Calculated properties

PET-OMAD-S (machine-learned potential) run on Ga2PN in P3m1, trigonal finished: entropy at 298.15 K = 91.56 J/(mol K)
PET-OMAD-S (machine-learned potential) run on hcp Ru in P63/mmc, at 6 GPa finished: entropy at 298.15 K = 26.03 J/(mol K); vs experiment: Ru (P63/mmc) at ambient pressure: standard entropy 28.5 J/(mol K) (298.15 K, evaluated compilation)
PBEsol run on NaYS2 in R-3m, rhombohedral finished: entropy at 298.15 K = 120.96 J/(mol K)
PET-OMAD-S (machine-learned potential) run on TiAl in P-3m1 finished: entropy at 298.15 K = 55.42 J/(mol K); vs experiment: TiAl (P4/mmm): standard entropy 52.3 J/(mol K) (298 K)
PBEsol run on ZrHfN2 in R-3m finished: entropy at 298.15 K = 81.88 J/(mol K)
PBEsol run on ScGaN2 in R-3m, rhombohedral finished: entropy at 298.15 K = 72.56 J/(mol K)
PET-OMAD-S (machine-learned potential) run on Ga2PSb in P-4m2 finished: entropy at 298.15 K = 132.24 J/(mol K)
PET-OMAD-S (machine-learned potential) run on TiNbC2 in P4/mmm, tetragonal finished: entropy at 298.15 K = 61.32 J/(mol K)
PBEsol run on Al2NP in R-3m, rhombohedral finished: entropy at 298.15 K = 81.20 J/(mol K)
PET-OMAD-S (machine-learned potential) run on SnSi3 in R3m, rhombohedral finished: entropy at 298.15 K = 105.08 J/(mol K)
PET-OMAD-S (machine-learned potential) run on LiYS2 in R-3m, rhombohedral finished: entropy at 298.15 K = 114.28 J/(mol K)
PET-OMAD-S (machine-learned potential) run on PdHg2 in P4/mmm, tetragonal finished: entropy at 298.15 K = 149.97 J/(mol K)
PET-OMAD-S (machine-learned potential) run on KCdSb in P4/nmm finished: entropy at 298.15 K = 141.51 J/(mol K)
PBEsol run on C40 CrSi2 finished: entropy at 298.15 K = 52.14 J/(mol K); vs experiment: standard entropy 58.6 J/(mol K) (298 K)
PBEsol run on w-BN, at 4 GPa finished: entropy at 298.15 K = 6.680 J/(mol K); vs experiment: BN (phase not stated) at ambient pressure: standard entropy 14.81 J/(mol K) (298.15 K)
PET-OMAD-S (machine-learned potential) run on 2H-AgInO2 finished: entropy at 298.15 K = 109.24 J/(mol K)